[DFT-r2SCAN] Sc₂SbTe (P6₃/mmc): B0 = 69 GPa
[r2SCAN+rVV10] MnSb₂Te₄ (manganese antimony telluride) (C2/m): B0 = 28 GPa
[DFT-r2SCAN] Ca₃Pd₄Sn₂P₂ (P3̄m1): B0 = 80 GPa
[r2SCAN+rVV10] Ca₂SnS₄ (C2/m): B0 = 49 GPa
[SevenNet-0 (machine-learned potential)] Pb3SnTe4 (C2/m): B0 = 39 GPa
[r2SCAN+rVV10] Ni₂SeS₃ (P3̄m1): B0 = 61 GPa
[r2SCAN+U] CrVO3 (R32): B0 = 229 GPa
[DFT-r2SCAN] SbF₃ (antimony(III) fluoride) (P2₁2₁2₁): B0 = 13 GPa
[DFT-r2SCAN] MoAlB₄ (P6/mmm): B0 = 244 GPa
[DFT-r2SCAN] SrWO₂N (P1): B0 = 204 GPa
[DFT-r2SCAN] TaNi₉Ga₂ (P4/mmm): B0 = 216 GPa
[PET-OMAD-S (machine-learned potential)] Mg₃YZn₄ (P4/mmm): B0 = 56 GPa
[DFT-r2SCAN] Sr2Au2ZnSi5 (Amm2): B0 = 80 GPa
[r2SCAN+rVV10] Al₂Se₂S (I4₁md): B0 = 31 GPa
[MACE-MPA-0 (machine-learned potential)] Rb₄O₈ICl₃ (Imm2): B0 = 17 GPa
[PET-MAD-S 1.6 (machine-learned potential)] MgHg2Zn2S5 (I-4m2): B0 = 63 GPa
[r2SCAN+U] CUBICON-type Na₃VP₃O₉N: B0 = 59 GPa
[DFT-r2SCAN] LaSn₃ (lanthanum tristannide) (Cmcm): B0 = 56 GPa; vs observed: LaSn3 (Pm-3m): bulk modulus 51.5 GPa (295 K, from elastic constants of the neutron phonon dispersion)
[DFT-r2SCAN] Fe₅Zn (Cmmm): B0 = 160 GPa
[DFT-r2SCAN] Sc₆FeSn₂ (P6̄2m): B0 = 72 GPa
[DFT-r2SCAN] Ba5Ge2Sb (I4/mcm): B0 = 28 GPa
[DFT-r2SCAN] Ni4GaSi (Pmc21): B0 = 202 GPa
[DFT-r2SCAN] RhPt₈ (I4/mmm): B0 = 256 GPa
[DFT-PBEsol] SrZrTeO6 (P312): B0 = 92 GPa
[DFT-r2SCAN] Fe₂N (diiron nitride) (P1̄): B0 = 170 GPa; vs observed: Fe2N (ζ, Pbcn): bulk modulus 162 GPa
[PET-OMAD-S (machine-learned potential)] Sc₄PAsSb₂ (P2/m): B0 = 82 GPa
[DFT-r2SCAN] GdNbO₄ (gadolinium orthoniobate) (C2/c): B0 = 144 GPa; vs observed: bulk modulus 164 GPa (powder, high-pressure X-ray diffraction)
[DFT-HSE06] V₂MoMn (Pmma): B0 = 255 GPa
[DFT-r2SCAN] SrAlSi (P6̄m2): B0 = 56 GPa
[DFT-r2SCAN] La₂MgRuO₆ (R3̄): B0 = 167 GPa
[DFT-PBEsol] Sc9HfZr2 (Immm): B0 = 66 GPa
[r2SCAN+rVV10] C₉H₁₆B₉CoP₂ (P1̄): B0 = 11 GPa